Within PBEsol+DMFT at 600 K, paramagnetic, layered perovskite RuSr2O4 (space group I4/mmm, No. 139) is found to have a m*/m_band (DMFT) of 2.17, a DMFT electronic specific heat coefficient per formula unit of 21.0 mJ/(mol K²), an instantaneous local moment (DFT+DMFT) of 1.788 μB, a local magnetic moment at long times in dynamical mean-field theory of 1.01 μB and a DMFT spectral gap in the paramagnetic state of 0.0 eV. Experimentally, it has a Sommerfeld coefficient of 38.22 mJ/(mol K²) (from 1.5 to 7 K, from the heat capacity, on a single crystal).